We ran DFT-HSE06 on LuSbO3 (space group R3m, no. 160) and found that its volume is 17.0 Å³/atom. We ran DFT-r2SCAN on Ra2Cd(PO4)(P2O7) (space group Imm2, no. 44) and found that its volume is 14.8 Å³/atom. We ran PET-MAD-S 1.6 (machine-learned potential) on TiV3 intermetallic (space group Fm-3m, no. 225) and found that its volume is 14.2 Å³/atom. When C6H12 (space group P2_1/c, no. 14) (at a pressure of 3 GPa) is calculated with HSE06+D3, the volume is 6.3 Å³/atom. Experimentally, C6H12 (P21/c) at ambient pressure has a volume of 8.02 Å³/atom (110 K, diffraction). We ran MACE-MPA-0+D3(BJ) (machine-learned potential) on Sr3CaS3O (space group Amm2, no. 38) and found that its volume is 23.4 Å³/atom. We ran DFT-PBEsol on Y2Zn2Al4SiGe (space group Amm2, no. 38) and found that its volume is 18.0 Å³/atom. We ran DFT-PBEsol on Sc4GeTe3 (space group Cmmm, no. 65) and found that its volume is 23.5 Å³/atom. We ran DFT-PBEsol on Ag3CuSe2 (space group R32) and found that its volume is 20.3 Å³/atom. When Hf2IrZn intermetallic (space group P4/mmm, no. 123) is calculated with DFT-r2SCAN, the volume is 17.5 Å³/atom. We ran DFT-r2SCAN on FePt3 intermetallic (space group I4/mmm, no. 139) and found that its volume is 14.7 Å³/atom. When FePt3 (Pm-3m) is measured, the volume is 14.42 Å³/atom (diffraction). When AgCuF3 (silver copper fluoride) (space group I4/mmm, no. 139) is calculated with DFT-r2SCAN, the volume is 12.6 Å³/atom. When ScRuB4 (space group Pbam) is calculated with DFT-r2SCAN, the volume is 9.4 Å³/atom. We ran MACE-MPA-0 (machine-learned potential) on Zn4O3Te (space group I-42m, no. 121) and found that its volume is 15.4 Å³/atom. When La4NiRh intermetallic (space group P2_1/m, no. 11) is calculated with DFT-r2SCAN, the volume is 28.8 Å³/atom. When NaTlSeS2 (space group Cc, no. 9) is calculated with PET-MAD-S 1.6 (machine-learned potential), the volume is 27.5 Å³/atom. We ran DFT-r2SCAN on HfZrPt2AlBi (space group I-4, no. 82) (ε_[001] = +1%, uniaxial) and found that its volume is 21.3 Å³/atom. We ran PET-OMat-S+D3(BJ) (machine-learned potential) on γ-InSe (space group R3m) and found that its volume is 29.3 Å³/atom. We ran DFT-r2SCAN on GaTiN2 (gallium titanium nitride) (space group P3m1, no. 156) and found that its volume is 10.5 Å³/atom. When LiZn3InS5 (lithium zinc indium sulfide) (space group C2, no. 5) is calculated with r2SCAN+rVV10, the volume is 20.5 Å³/atom. When LiBi2TaS6 (lithium bismuth tantalum sulfide) (space group R3, no. 146) is calculated with DFT-r2SCAN, the volume is 23.4 Å³/atom. When Na2PdPtP2S8 (space group Fmmm, no. 69) is calculated with DFT-PBEsol, the volume is 23.1 Å³/atom. We ran DFT-r2SCAN on Nb3SbO8F4 (space group Pmm2, no. 25) and found that its volume is 15.1 Å³/atom. We ran DFT-r2SCAN on Cu2CdSiSe4 (space group Pmn2_1, no. 31) and found that its volume is 22.4 Å³/atom. We ran DFT-r2SCAN on Cu2CrS4 (space group Imma) and found that its volume is 16.7 Å³/atom.